First-principles data

ordered Ba₀.₂Sr₀.₈Te (space group I4/mmm, no. 139) was studied in r2SCAN+rVV10, where its mean Bader charge (Ba) equals 1.38 e, its mean Bader charge (Sr) equals 1.49 e and its mean Bader charge (Te) equals -1.47 e.
CsYO₂ (space group P6₃/mmc, no. 194) was studied in HSE06 hybrid DFT, where its theoretical least direct gap equals 4.50 eV and its theoretical band gap with spin-orbit coupling equals 4.21 eV.
Within BLYP, TaZnAl (space group P4/nmm, no. 129) (remark: doubtful: it includes the strain energy of another functional's geometry) is found to have a formation energy of -0.2 eV per atom.
Within r2SCAN meta-GGA, a (101)-oriented HfO₂ surface (space group Pbca, no. 61) is found to have a surface energy of 1.6 J/m².
Within r2SCAN meta-GGA, double perovskite Ba₂MgWO₆ is found to have a strongest infrared line of 285 cm-1, a strongest infrared line's intensity of 5860 km/mol, a total infrared intensity of 9616 km/mol and a highest polar longitudinal frequency of 702 cm-1.
CuScOS (space group R-3m, no. 166) (T = 300 K) was studied in r2SCAN meta-GGA, where its lattice thermal conductivity within one 100 nm grain (a) equals 2.4 W/(m K), its lattice thermal conductivity within one 100 nm grain (b) equals 2.4 W/(m K) and its lattice thermal conductivity within one 100 nm grain (c) equals 1.8 W/(m K).
NaCrSeS (space group R3m, no. 160) (T = 600 K) was studied in r2SCAN meta-GGA, where its median speed (heat carriers along the worst direction) equals 1.7 km/s and its median lifetime (heat carriers along the worst direction) equals 5.2 ps.
GdCuO₃ (space group R-3c, no. 167) was studied in r2SCAN meta-GGA, where its rms displacement along one axis at 0 K (Gd) equals 0.034 Å, its rms displacement along one axis at 0 K (Cu) equals 0.034 Å and its rms displacement along one axis at 0 K (O) equals 0.061 Å.
Ca2Bi10O17 (space group P1) was studied in r2SCAN and r2SCAN+rVV10 (remark: signs depend on the cell's orientation), where its Pockels coefficient (r33) equals 0.63 pm/V, its Pockels coefficient (r21) equals 0.62 pm/V, its Pockels coefficient (r13) equals 0.61 pm/V, its Pockels coefficient (r41) equals 0.58 pm/V, its Pockels coefficient (r23) equals 0.58 pm/V and its Pockels coefficient (r12) equals 0.56 pm/V.
amorphous HfLaSiOx (Hf:La:Si = 60:30:10) was studied in r2SCAN+rVV10 (remark: a learned potential made the glass; this method failed its lab check; its conductivities tend to be low), where its Allen-Feldman thermal conductivity at 300 K equals 0.748 W/(m K) and its thermal diffusivity at 300 K equals 0.322 mm²/s.
Within DFT-LDA, NbW₂CN₂ (space group Cm, no. 8) is found to have a theoretical band gap of 0.0 eV.
Within r2SCAN meta-GGA, Ca2Ru2Al (space group Immm) is found to have a states at the Fermi level per eV per atom of its element (Ca 3d) of 0.18, a states at the Fermi level per eV per atom of its element (Ru 4d) of 0.52 and a states at the Fermi level per eV per atom of its element (Al 3p) of 0.31.
RbCdClBr₂ (space group P2₁/m, no. 11) (+1.5% (001) biaxial strain, out-of-plane dimension fixed) was studied in HSE06 hybrid DFT, where its theoretical band gap equals 4.2 eV.
NbON (space group C2/m, no. 12) was studied in r2SCAN meta-GGA, where its electron mass (along b) equals 0.53 m_e, its electron mass (at 19° from [101]) equals 1.4 m_e and its electron mass (at 18° from [10−1]) equals 7.5 m_e.
The Mg_Sr defect in Sr₃Mg₂Cu₂As₄ (space group P-3m1, no. 164) (2c site at fractional coordinates (0, 0, 0.27), growth optimized for forming this defect) was studied in r2SCAN with HSE06 band edges, where its formation energy with Fermi level at valence band top (charge 0) equals 1.08 eV.
Within HSE06 hybrid DFT, Ba2Pt3O8 (space group C2/m) is found to have a theoretical band gap of 2.5 eV.
Within r2SCAN+SOC, CuScSnTe2Se (space group Cmcm) is found to have a valence spin splitting of 0.00 meV, a valence spin splitting coefficient α of 0.00 eV Å, a conduction spin splitting of 0.00 meV and a conduction spin splitting coefficient α of 0.00 eV Å.
La₂Pt₄Ge₃Bi (space group P-4m2, no. 115) was studied in r2SCAN meta-GGA, where its electrons per atom (filled shells, La 5d) equals 2.1, its band centre from the Fermi level (filled shells, La 5d) equals -2.72 eV, its electrons per atom (filled shells, La 4f) equals 0.2, its band centre from the Fermi level (filled shells, La 4f) equals -2.15 eV, its electrons per atom (filled shells, Pt 5d) equals 9.0 and its band centre from the Fermi level (filled shells, Pt 5d) equals -3.65 eV.
Within r2SCAN+rVV10, BaBi (space group P6₃/mmc, no. 194) is found to have a volume of 45 Å³ per atom.
Within r2SCAN+rVV10 and r2SCAN, wurtzite CdS (space group P63mc) is found to have an elastic constant (C11) of 85.4 GPa, an elastic constant (C12) of 55.4 GPa, an elastic constant (C13) of 48.1 GPa, an elastic constant (C33) of 93.6 GPa and an elastic constant (C44) of 13.8 GPa. When CdS (P63mc) is measured, the C11 is 81.6 GPa (hexagonal, single crystal), the C12 is 54.6 GPa (hexagonal, single crystal, 298 K), the C13 is 51 GPa, the C33 is 93.8 GPa (wurtzite, 300 K) and the C44 is 15.04 GPa (wurtzite).
Within r2SCAN meta-GGA, Sc₃HfRh₄ (space group R-3m, no. 166) (remark: metallic, and in good metals electrons carry most of the heat) is found to have a bulk over shear modulus of 5.93, a longitudinal sound speed of 4.65 km/s, a transverse sound speed of 1.73 km/s, a mean sound speed of 1.96 km/s, a Debye temperature of 228 K and a minimum lattice thermal conductivity of 0.69 W/(m K).
SrZn(AsO₄)(OH) (space group P2₁2₁2₁, no. 19) was studied in r2SCAN meta-GGA, where its bulk modulus equals 77 GPa.
Within DFT-LDA, HZnOF (space group Pnma, no. 62) is found to have a volume of 9 Å³ per atom. Experiment gives it a volume of 9.38 Å³/atom (diffraction).
Within r2SCAN meta-GGA, YGaAl₃N₅ (space group Imm2, no. 44) (remark: without LO-TO splitting) is found to have a highest zone-center phonon frequency of 796 cm⁻¹.